First-principles data

* trigonal HfSnSe2Te2 in P3m1, No. 156, at 3 gigapascals: HSE06+D3(BJ) near-Fermi-level density of states (DOS, window half-width ≈ 0.4 eV) 0.145 states/eV per atom
* Ba2Eu2ZnPtO8 in Pnma: r2SCAN mean net atomic charge of Ba from Bader analysis 1.58 e, mean net atomic charge of Eu from Bader analysis 2.02 e, mean net atomic charge of Zn from Bader analysis 1.32 e, mean net atomic charge of Pt from Bader analysis 1.50 e, mean net atomic charge of O from Bader analysis -1.25 e
* rhombohedral ErOF: r2SCAN shear modulus G 75.5 GPa, modulus of elasticity in tension 196 GPa, Poisson's ratio ν 0.30, crystallographic density D_x 8.91 g/cc, bulk modulus 159 GPa, universal anisotropy factor A_U 0.67; vs measured: ErOF (phase not stated): density = 8.65 g/cm³
* trigonal VW3CN3 in P3m1, No. 156: mBEEF (remark: doubtful: it includes the strain energy of another functional's geometry) heat of formation -0.28 eV atom⁻¹
* triclinic Tm2(C2O4)3·6H2O in P-1, No. 2, (-121) surface, top layer TmC2O6H5, then CO3H: r2SCAN+rVV10 outward displacement of the outermost Tm atoms relative to the slab centre -1.42 Å
* tetragonal Pd5SnGe in P4/mmm, No. 123: r2SCAN heat of formation -0.52 eV atom⁻¹
* Ca2NbN3 in C2/c: r2SCAN (remark: has imaginary modes) lowest phonon frequency ω_min (imaginary shown as negative) -29 1/cm, frequency of the highest phonon mode 784 1/cm, highest Γ-point LO phonon wavenumber 784 1/cm
* orthorhombic TmVO3 in Pnma, No. 62: r2SCAN max. magnon speed 13 km/s
* tetragonal CuZn2InSe4 in I-42m, No. 121: r2SCAN rms atomic displacement of copper per Cartesian direction at 0 K 0.054 Å, rms atomic displacement of zinc per Cartesian direction at 0 K 0.049 Å, rms atomic displacement of indium per Cartesian direction at 0 K 0.041 Å, rms atomic displacement of selenium per Cartesian direction at 0 K 0.042 Å
* triclinic CuMgP2O7 in P-1, No. 2, T = 600 K: r2SCAN frequency at 50% cumulative lattice thermal conductivity for 100 nm grains 91 1/cm, frequency at 90% cumulative lattice thermal conductivity for 100 nm grains 356 1/cm
* scheelite-type AgTcO4: r2SCAN + spin-orbit coupling valence-band spin splitting Δ_v 0.00 meV, linear-in-k valence-band spin-splitting parameter 0.00 eV Å, CB spin splitting 0.00 meV, CB spin-splitting coefficient α 0.00 eV Å
* orthorhombic Fe10OF19 in Amm2, No. 38: r2SCAN+U formation energy relative to the convex hull 11 meV/atom, crystallographic density D_x 4.29 g/cc
* tetragonal In2Al3PAs4 in I-4m2, No. 119, +2.4% shear, axes [001] and [100]: HSE06 calculated electronic band gap 1.76 eV
* C4H5N3S in P-1: HSE06 calculated minimum direct energy gap 4.93 eV, calculated band gap with SOC 4.89 eV
* orthorhombic Y4Al5Zn in Amm2, No. 38: PBEsol near-Fermi-level density of states (DOS, window half-width ≈ 0.2 eV) 0.787 states/eV per atom
* BaMn3Fe3O11 in Cmcm: HSE06 calculated electronic band gap 2.02 eV
* rhombohedral TlBi(SO4)2 in R-3, No. 148: r2SCAN electron effective mass m_n* (density of states) 2.9 m_e, conduction band effective density of states N_c at 300 K 1.3e+20 cm⁻³, gap to the next-higher conduction band 0.31 eV, hole effective mass 1.7 m_e, m*_DOS,h 2.7 m_e, N_V (300 K) 1.1e+20 cm⁻³
* orthorhombic NbRuB2 in Pmc2_1, No. 26, (010) surface: PBEsol surface energy γ 2.71 J/m2
* tetragonal Cu2ZnSnS4 in P-42c, No. 112: r2SCAN average volume per atom 19.8 Å³ per atom; vs measured: Cu2ZnSnS4 (I-4): volume = 20.02 Å³/atom (293 K, diffraction)
* tetragonal GaOF in P4_12_12, No. 92: r2SCAN mean net atomic charge of Ga from Bader analysis 2.07 e, mean net atomic charge of O from Bader analysis -1.29 e, mean net atomic charge of F from Bader analysis -0.78 e
* tetragonal MgCdGe2P4 in I-4, No. 82: PET-OMat-S+D3(BJ) (machine-learned potential) (remark: without LO-TO splitting) maximum zone-center phonon frequency (no LO-TO splitting) 385 1/cm
* monoclinic Ba2Mg3F10 in C2/m, No. 12, Mg_i defect: r2SCAN with HSE06 band edges (remark: further charges may be stable) ZPL for capture of a valence-band hole (initial charge state +1) 8.33 eV, lattice reorganization energy λ (h⁺ capture, initial q = +1) 2.02 eV, average phonon energy ⟨ħω⟩ for hole trapping at a defect of charge +1 38 meV, lower-bound Huang-Rhys factor for capture of a hole by the defect with charge +1 52.7, classical energy barrier for hole capture by multiphonon emission at charge +1 4.93 eV, PL peak position for radiative hole capture by the +1 charge state 6.31 eV
* ML HfSe2 contacted by Nb2CS2: r2SCAN+rVV10 with HSE06 band edges (remark: this method failed a lab check: a barrier's change between two contacts, against spectra) electron barrier height 0.904 eV, hole barrier height 0.232 eV
* rhombohedral NaUSe4 in R-3m, No. 166: PBEsol crystallographic density D_x 6.409 g/cc, mean nearest-neighbor separation 2.763 Å, cell length a 4.903 Å, unit cell dimension c 21.54 Å, first-shell ⟨d⟩ at the Se site 2.893 Å